DFT results

r2SCAN gives ordered HfSb0.25As0.5P0.25 (space group P-6m2, hexagonal) an atomic volume of 20 Å³/atom. r2SCAN gives Ag2SiSe3 (space group Imm2, orthorhombic) an atomic volume of 25 Å³/atom. r2SCAN predicts that CdGa4Sb4S (space group R3m, rhombohedral) has an atomic volume of 28 Å³/atom. r2SCAN gives NaLi2Ru6O12 (space group P-6, hexagonal) an atomic volume of 10 Å³/atom. r2SCAN gives YSc2Cu9 (space group R-3m, rhombohedral) an atomic volume of 15 Å³/atom. r2SCAN gives AcTh2GeN5 (space group I4/mcm, tetragonal) an atomic volume of 15 Å³/atom. r2SCAN+rVV10 gives C12H12Cu2O4S4 (space group P21/c) an atomic volume of 11 Å³/atom. When it is measured, the volume is 11.95 Å³/atom (100 K, diffraction). r2SCAN0 predicts that ScRhSe (space group F-43m, cubic) has an atomic volume of 18 Å³/atom. r2SCAN+rVV10 predicts that BeSi2Sb2 (space group Cmc21, orthorhombic) has an atomic volume of 23 Å³/atom. PBEsol gives HfAgF6 (space group P4/mmm) (P4/mmm order with 33% unlike pairs) an atomic volume of 20 Å³/atom. r2SCAN predicts that Ta6Al7 (space group R-3m, rhombohedral) has an atomic volume of 16 Å³/atom. PBEsol gives HfTi2C2 (space group R-3m, rhombohedral) an atomic volume of 13 Å³/atom. r2SCAN+rVV10 gives Co(NH3)6(SeCN)Cl2 (space group C2/m, monoclinic) an atomic volume of 9 Å³/atom. When Co(NH3)6(SeCN)Cl2 (C2/m) is measured, the volume is 9.90 Å³/atom (293 K, diffraction). r2SCAN+rVV10 predicts that La10Re2Br15 (space group P-1, triclinic) has an atomic volume of 36 Å³/atom. r2SCAN+rVV10 gives HfNb2O7 (space group P21/c, monoclinic) an atomic volume of 12 Å³/atom. PET-OMat-S (machine-learned potential) gives SnSi2 (space group I-4m2) (-2% biaxial strain in the (001) plane) an atomic volume of 25 Å³/atom. r2SCAN+rVV10 gives Ba2InTiSe5 (space group Cmc21) an atomic volume of 28 Å³/atom. r2SCAN+U predicts that CuFe5O8 (space group F-43m, cubic) has an atomic volume of 11 Å³/atom. r2SCAN+rVV10 gives C13H8BrI2NO (space group P-1, triclinic) an atomic volume of 13 Å³/atom. r2SCAN+U predicts that CoIBr (space group Cc, monoclinic) has an atomic volume of 35 Å³/atom.